DFT results

| Compound | Space group | Case | Theory | Remark | Result |
|---|---|---|---|---|---|
| Ba$_2$PdPuO$_6$ | R$\bar{3}$ | - | r2SCAN+U | - | net magnetic moment 0.40 μB/atom |
| Ni$_2$MnGa | I4/mmm | - | r2SCAN | - | percent change of axes for 1 percent of volume (a) 0.42; percent change of axes for 1 percent of volume (c) 0.17 |
| LuZn(PO$_4$)(SO$_4$) | I$\bar{4}$m2 | - | a hybrid's calculation of manganese's light (HSE06 ΔSCF on r2SCAN+U's structure, scaled to measurement) | - | energy of Mn²⁺'s emission 2.56 eV |
| La$_2$NiPtO$_6$ | P2$_1$/c | at 300 K | r2SCAN+U | - | frequency below which heat is carried in 100 nm grains (50%) 63 cm-1; frequency below which heat is carried in 100 nm grains (90%) 163 cm-1 |
| Au$_7$Sb | C2/m | 121Sb Mössbauer spectroscopy | r2SCAN | - | isomer shift against InSb (Sb) -3.73 mm/s; quadrupole coupling (Sb) 2.55 mm/s; field gradient Vzz (Sb) -5.82 ×10²¹ V/m²; field gradient's asymmetry (Sb) 0.89 |
| Ba$_2$AlO$_3$Br | P4/nmm | - | PBEsol | - | mean electron effective mass 0.55 m_e |
| CaAg2Ga2 | P4/nmm | - | r2SCAN | - | resistivity times mean free path along worst axis 14.3 ×10⁻¹⁶ Ω m² |
| V$_4$WS$_8$ | P6$_3$/mmc | - | r2SCAN | - | shear modulus 68.5 GPa; Young's modulus 162 GPa; Poisson ratio 0.18; density 4.99 g/cm³; hydrostatic bulk modulus 85.2 GPa; universal anisotropy index 0.01 |
| ScAlO$_3$ | R32 | - | mBJ | - | mean electron effective mass 2.73 m_e |
| 6R-TaSe$_2$ | - | - | r2SCAN+rVV10 | - | mean phonon frequency (Ta) 123 cm-1 |
| Zn$_4$SeTe$_3$ | Pmm2 | - | PET-MAD-S 1.6+D3(BJ) (machine-learned potential) | - | volume 26.5 Å³/atom |
| Ti$_3$Mo$_3$B$_4$ | Amm2 | - | r2SCAN | - | shear modulus 193.1 GPa; Young's modulus 462 GPa |
| Cs2Zn(CO3)2 | R-3m | - | r2SCAN | - | r2SCAN gap without the coupling 3.89 eV |
| La$_6$SnBi | P4/mmm | - | r2SCAN | - | unscreened plasma energy of free electrons 4.23 eV; least unscreened plasma energy over polarisations 4.04 eV; lowest plasmon 10.02 eV; plasmonic quality −ε1/ε2 at 633 nm 0.54; sunlight absorbed by an opaque piece 36 %; daylight through a 10 nm film 31 % |
| K$_2$Pt(NO$_2$)$_4$Br$_2$ | P2$_1$/c | - | r2SCAN | - | hole mass (at 9° from a) 2.3 m_e; hole mass (at 9° from the normal to the ab plane) 3.5 m_e; hole mass (along b) 4.2 m_e |
| (11$\bar{2}$0)-oriented CsNa$_5$Bi$_2$ surface | P3m1 | 13.6 Å film | N12-SX | - | computed smallest direct gap 0.178 eV |
| Cu$_2$ZnGeTe$_3$S | Cm | - | r2SCAN with spin–orbit coupling | The undoped crystal's own electrons and holes change the coefficient by 10 μV/K or more up to 10¹⁹ per cm³ at 300 K, up to 10²⁰ at 600 K and up to 10²⁰ at 900 K, and the second set's often at heavier doping and lower temperature too. Those values, of which some even have their sign reversed, hang on the overlap, and on giving electrons and holes the same relaxation time. r2SCAN can close a real gap. HSE06 gives these bands a gap of 0.41 eV | undoped carriers of each sign (300 K) 1.2e+19 per cm³; undoped carriers of each sign (600 K) 2.6e+19 per cm³; undoped carriers of each sign (900 K) 5.4e+19 per cm³ |
| Rb2U3MoO12 | C2/m | - | r2SCAN+U shifted to the HSE06 gap | - | refractive index at 589 nm (at 43° from c) 2.21; refractive index at 589 nm (along b) 2.33; refractive index at 589 nm (at 11° from a) 2.64 |
| W$_{0.62}$B$_{0.38}$ glass | - | - | r2SCAN | a learned potential made the glass | Kubo-Greenwood resistivity at 300 K 172 μΩ cm |
| InTe$_2$Se | P2$_1$/m | - | HSE06 | - | computed band gap with spin-orbit coupling 0.00 eV |
| C13H8ClNO4 | Cc | - | r2SCAN+rVV10 | - | mean Bader basin volume (C) 10.0 Å³; mean Bader basin volume (H) 6.7 Å³; mean Bader basin volume (O) 16.4 Å³; mean Bader basin volume (N) 7.4 Å³; mean Bader basin volume (Cl) 31.2 Å³ |
| Ag2CuTaTe4 | P-42m, tetragonal | temperature: 300 | r2SCAN | - | lattice thermal conductivity in its best direction at 300 K by the Boltzmann equation in r2SCAN 3.20 W/(m K); mean lattice thermal conductivity with one isotope of each element at 300 K by the Boltzmann equation in r2SCAN 2.65 W/(m K); share of the heat-carrying phonons' scattering that is by four-phonon collisions at 300 K by the Boltzmann equation in r2SCAN 16.7 %; free path beyond which half of the heat is carried at 300 K by the Boltzmann equation in r2SCAN 115.1 nm; lattice thermal conductivity along a at 300 K by the Boltzmann equation in r2SCAN 2.35 W/(m K); lattice thermal conductivity along b at 300 K by the Boltzmann equation in r2SCAN 2.35 W/(m K) |
| α-Fe2O3 | R-3c | - | r2SCAN+U | - | electron density of states mass 26 m_e; effective density of conduction states at 300 K 3.3e+21 per cm³; distance to the next conduction band of its spin 0.01 eV; hole mass 1.8 m_e; hole density of states mass 5.9 m_e; effective density of valence states at 300 K 3.6e+20 per cm³ |
| YAcUO$_6$ | P$\bar{3}$1c | - | r2SCAN | - | energy above hull 61 meV/atom; cohesive energy 6.97 eV/atom; density 7.16 g/cm³; formation energy with spin-orbit coupling -3.648 eV/atom |